First-principles data

At the WC level, NiAs-type AlP (No. 194) (-2.25% (11-20) biaxial strain) shows an electronic DOS in a window of about ±0.2 eV centered on the Fermi energy of 0.134 states/eV per atom.

At the hybrid DFT (HSE06) level, a (100) slab of rhodium platinum boride (RhPt2B) (No. 59) (thickness t = 4.2 Å) shows an electronic DOS in a window of about ±0.2 eV centered on the Fermi energy of 0.562 states/eV per atom.

According to HISS, GeNb3C3Sn (No. 38) has an electronic DOS in a window of about ±0.2 eV centered on the Fermi energy of 0.228 states/eV per atom.

At the rev-vdW-DF2 level, intermetallic HfMoSn (No. 139) shows an electronic DOS in a window of about ±0.2 eV centered on the Fermi energy of 0.762 states/eV per atom.

At the DFT (PBEsol) level, manganese cobalt molybdenum oxide (Mn2CoMoO6) (No. 146) shows an electronic DOS in a window of about ±0.2 eV centered on the Fermi energy of 0.306 states/eV per atom, a spin polarisation of the electronic states near the Fermi level of -75.27 %, a G_Hill of 60.02 GPa, a VRH Young's modulus of 166.2 GPa, an elastic stiffness c11 of 285.6 GPa and an elastic stiffness c12 of 185.3 GPa.

According to DFT (LDA), HfCuNi3Zn (R3m) has an electronic DOS in a window of about ±0.2 eV centered on the Fermi energy of 0.614 states/eV per atom.

According to DFT (PBEsol), a (100) slab of hafnium titanium carbide (HfTi2C) (No. 65) (thickness t = 4.6 Å) has an electronic DOS in a window of about ±0.2 eV centered on the Fermi energy of 1.349 states/eV per atom.

At the DFT (r2SCAN) level, hcp Ti (uniaxial [0001] strain of +2%) shows an electronic DOS in a window of about ±0.2 eV centered on the Fermi energy of 0.953 states/eV per atom, a mean Fermi velocity ⟨v_F⟩ of 3.009 10⁵ m/s, an orientationally averaged unscreened plasma frequency of 3.773 eV, an ω_p (basal plane) of 3.660 eV, an ω_p ∥ c of 3.990 eV and an orientation-averaged ρλ product of 12.46 10⁻¹⁶ Ω m². Measurements on unstrained Ti (P63/mmc) find a plasma energy of 2.52 eV (Drude fit by eye to infrared optical constants).

At the DFT (LDA) level, a slab model of the (10-10) surface of titanium bismuth phosphide (Ti6Bi2P) (~12 Å thick, indexed on the ordered crystal's axes, outermost Ti replaced by Zr) (remark: doubtful: the average over energy may be far from the value at the Fermi level itself, and can even change the other way) shows an electronic DOS in a window of about ±0.2 eV centered on the Fermi energy of 0.822 states/eV per atom.

At the DFT (PBEsol) level, a (10-10) slab of intermetallic Ti5V7 (No. 164) (thickness t = 12.9 Å) shows an electronic DOS in a window of about ±0.2 eV centered on the Fermi energy of 1.628 states/eV per atom.

At the HISS level, a (100) slab of intermetallic AuAg2In (No. 119) (thickness t = 8.3 Å) (remark: doubtful) shows an electronic DOS in a window of about ±0.2 eV centered on the Fermi energy of 0.262 states/eV per atom.

At the revTPSS level, vanadium boride (VB) (No. 63) (keeping the TiB lattice) shows an electronic DOS in a window of about ±0.2 eV centered on the Fermi energy of 0.387 states/eV per atom and a mean Fermi velocity ⟨v_F⟩ of 3.332 10⁵ m/s.